Simulation summary

Cs2Rb2OIBr (I4mm) was studied in evGW0@PBEsol, where its computed band gap E$_{g}$ equals 2.8 eV.
Ca$_{3}$GaAs$_{3}$ (Pnma, No. 62) was studied in r2SCAN+rVV10, where its average volume per atom equals 24 A^3/atom.
CuNiO2 (C2/m) was studied in r2SCAN+U, where its transport spin polarization for the optimal current direction equals 3 %, its maximal altermagnetic spin-splitting energy equals 0.07 eV, its average altermagnetic spin splitting equals 0.024 eV and its energy gain of the most stable altermagnetic configuration over the lowest non-altermagnetic one equals 1.9 meV per magnetic atom.
Within r²SCAN, KSbClF$_{3}$ (Pbca, No. 61) is found to have an energy above the convex hull of 0.0 meV atom⁻¹, a cohesive energy of the solid of 3.67 eV per atom, a crystal density of 3.54 g/cc and a formation enthalpy with spin-orbit coupling of -2.437 eV per atom. As measured, it has a density of 3.5 g/cm³ (measured density).
ScPdCuGa (F$\bar{4}$3m, No. 216) was studied in r²SCAN, where its bulk modulus equals 128 GPa.
a PtSi/ZnSe(001) Schottky junction was studied in r2SCAN with HSE06 band edges (remark: this method failed a lab check: a barrier's change between two contacts on one III–V crystal; this method failed a lab check: a barrier's change between two nitrides or other such compounds on Si or Ge), where its Schottky barrier Φ$_{n}$ equals 1.15 eV and its Schottky barrier Φ$_{p}$ equals 1.14 eV.
UTe2Br2 (C2/m) was studied in r2SCAN+rVV10 shifted to the HSE06 gap, where its refractive index at 56° from [001] at a wavelength of 589 nm equals 2.61, its refractive index along the b axis at 589 nm equals 2.64 and its refractive index at 589 nm in a direction 33° from the a axis equals 4.02.
argyrodite-type Ag$_{7}$AsS$_{6}$ was studied in PBE+D3, where its formation energy from the elements equals -0.1 eV per atom. Measurements on it find a formation enthalpy of -201 kJ/mol (by electromotive force measurements).
Within PET-MAD, in a cluster expansion on structures that the potential relaxed and DFT didn't, BaCaBi (I4/mmm, No. 139) (pair: Ba Ca) is found to have an order–disorder transition temperature from an MLIP-based cluster expansion of 3140 K, an antisite fraction at 1000 K from an MLIP-based cluster expansion of 0.6 % and an ordering energy from an MLIP-based cluster expansion of 119 meV atom⁻¹.
Within r2SCAN shifted to the HSE06 gap, CsCu$_{3}$Zn$_{2}$V$_{2}$O$_{10}$Cl (C2, No. 5) is found to have a refractive index at 4° from [001] at a wavelength of 589 nm of 2.00, a refractive index along the b axis at 589 nm of 2.02 and a refractive index at 589 nm nearly normal to the bc plane of 2.04.
Within r²SCAN, the (100) surface of A15 Ta$_{3}$Sb (terminated by a half-occupied layer of Ta over Ta$_{2}$Sb) is found to have a surface energy per unit area of 2.4 J/m².
Within r²SCAN, filled skutterudite BaRu$_{4}$P$_{12}$ is found to have an avg. Bader vol. (Ba) of 20.6 Å^3, an avg. Bader vol. (Ru) of 15.3 Å^3 and an avg. Bader vol. (P) of 15.6 Å^3.
Within r2SCAN+rVV10, C$_{15}$H$_{12}$FN$_{3}$O$_{2}$ (P$\bar{1}$, No. 2) is found to have an electron effective mass m* of 5.30 m_0.
a-La$_{0.5}$Y$_{0.5}$O$_{0.91}$N$_{0.39}$ in contact with GaN was studied in r2SCAN with hybrid band edges (remark: a learned potential made the glass; this method failed a lab check: barrier for electrons), where its conduction band offset (CBO, La$_{0.5}$Y$_{0.5}$O$_{0.91}$N$_{0.39}$ relative to GaN) equals 0.518 eV.
InB$_{5}$O$_{8}$(OH)$_{2}$ (C2, No. 5) was studied in r2SCAN + spin-orbit coupling, where its hole-band spin splitting equals 3 meV and its spin splitting Δ$_{CB}$ equals 0.00 meV.
Within r²SCAN, InAlP2 (I-42d) is found to have an Al–P nearest-neighbor distance of 2.37 Å and an In–P nearest-neighbor distance of 2.55 Å.
Within r2SCAN+rVV10, the (001) surface of AgBi2F12 (P-1) (ending in F over F and BiF, from the bulk band edges) is found to have a surface EA of 8.8 eV.
a PtTeS/PtTe$_{2}$ van der Waals heterostructure was studied in r2SCAN+rVV10 (remark: unreliable, as it has next to no gap), where its interlayer binding energy equals 17.22 meV Å⁻², its interface spacing equals 3.281 Å and its interface dipole equals 0.687 eV.
AgZn2BO4 (I-42m) was studied in r²SCAN, where its Ag root mean square displacement (1D RMSD) at 0 K equals 0.044 Å, its Zn root mean square displacement (1D RMSD) at 0 K equals 0.043 Å, its B root mean square displacement (1D RMSD) at 0 K equals 0.051 Å and its O root mean square displacement (1D RMSD) at 0 K equals 0.054 Å.
Ba$_{2}$HfSTe$_{2}$Se (Immm, No. 71) ((010) biaxial strain, ε$_{∥}$ = +1.6%, ε$_{⊥}$ = 0) was studied in M11, where its computed band gap E$_{g}$ equals 5.5 eV.
Within r²SCAN, a-(Al$_{2}$O$_{3}$)$_{0.649}$(B$_{2}$O$_{3}$)$_{0.105}$(TiO$_{2}$)$_{0.158}$(CaO)$_{0.088}$ (remark: a learned potential made the glass) is found to have a static dielectric constant ε$_{0}$ of 9.040.
Within r²SCAN, NaPd$_{3}$O$_{4}$ (Pm$\bar{3}$n, No. 223) is found to have a Pd 4d orbital occupancy per atom of 8.4, a centroid of the occupied Pd 4d PDOS (E$_{F}$ = 0) of -2.96 eV, an O 2p orbital occupancy per atom of 4.9 and a centroid of the occupied O 2p PDOS (E$_{F}$ = 0) of -3.86 eV.
Within a learned potential, a-Ge$_{9}$Si$_{14}$Se$_{77}$ is found to have a density (d) of 3.602 g/cc, an atomic density of 30.432 atoms/nm³ and a mean coordination number of 2.462.
MoPd$_{9}$Zn$_{2}$ (P4/mmm, No. 123) was studied in r²SCAN, where its average volume per atom equals 15 A^3/atom.
Within r2SCAN+rVV10 shifted to the HSE06 gap, Cs$_{4}$Cl$_{3}$F (Cmmm, No. 65) is found to have a n(0) of 1.58, a high-frequency dielectric constant ε$_{∞}$ of 2.49, a refractive index n (λ = 589 nm) of 1.59, a double refraction at long wavelengths of 0.004, a birefringence (λ = 589 nm) of 0.004 and an Abbe coefficient of 51.
Sc$_{2}$Mn$_{3}$Ir (P6$_{3}$/mmc, No. 194) was studied in r2SCAN + spin-orbit coupling, where its μ$_{orb}$ of Sc (spins ∥ [210]) equals 0.001 μB and its μ$_{orb}$ of Mn (spins ∥ [210]) equals 0.027 μB.
Within r²SCAN, a random alloy of ZnO0.933Te0.067 (F-43m) is found to have an energy of mixing of 75.2 meV atom⁻¹, a regular-solution interaction parameter of 2.417 eV per shared site, a crystal density of 5.89 g/cc and a deviation from Vegard's law, (V − V$_{Vegard}$)/V$_{Vegard}$ of -0.8 %.
Within r2SCAN+U, Ba$_{2}$Co(BO$_{3}$)$_{2}$ (C2/m, No. 12) is found to have a main component V$_{zz}$ of the EFG tensor at Co of 8.79 ×10²¹ V/m², an EFG asymmetry parameter η at the Co site of 0.82, a Co NQCC (absolute value) of 89.3 MHz and a highest pure quadrupole resonance frequency of cobalt of 17.8 MHz.
SrNb8O14 (Pbam) was studied in r2SCAN + spin-orbit coupling (remark: The undoped crystal's own electrons and holes change the coefficient by 10 μV/K or more up to 10¹⁸ per cm³ at 300 K, up to 10²⁰ at 600 K and up to 10²¹ at 900 K, and the second set's often at heavier doping and lower temperature too. Those values, of which some even have their sign reversed, hang on the gap, and on giving electrons and holes the same relaxation time. r2SCAN usually makes a gap too narrow. HSE06 gives these bands a gap of 0.92 eV), where its n$_{i}$ at room temperature equals 1.1e+17 per cm³, its n$_{i}$ at 600 K equals 1.3e+19 per cm³ and its n$_{i}$ at 900 K equals 7.5e+19 per cm³.
rhombohedral Sb (+1% biaxial strain parallel to (11$\bar{2}$0)) was studied in r²SCAN, where its lowest optical phonon frequency at Γ (imaginary shown as negative) equals 113.5 cm^-1.
Within r2SCAN + spin-orbit coupling, holes in CsAlO2 (Fd-3m) is found to have a peak thermoelectric power factor per relaxation time at room temperature of 36 ×10¹⁰ W/(m K² s), a peak thermoelectric power factor per relaxation time at 600 K of 56 ×10¹⁰ W/(m K² s) and a peak thermoelectric power factor per relaxation time at 900 K of 65 ×10¹⁰ W/(m K² s).
Within r²SCAN, Sc$_{5}$Co$_{4}$Ir (P4/mmm, No. 123) is found to have an absolute local spin moment on Co including SOC of 1.19 μB.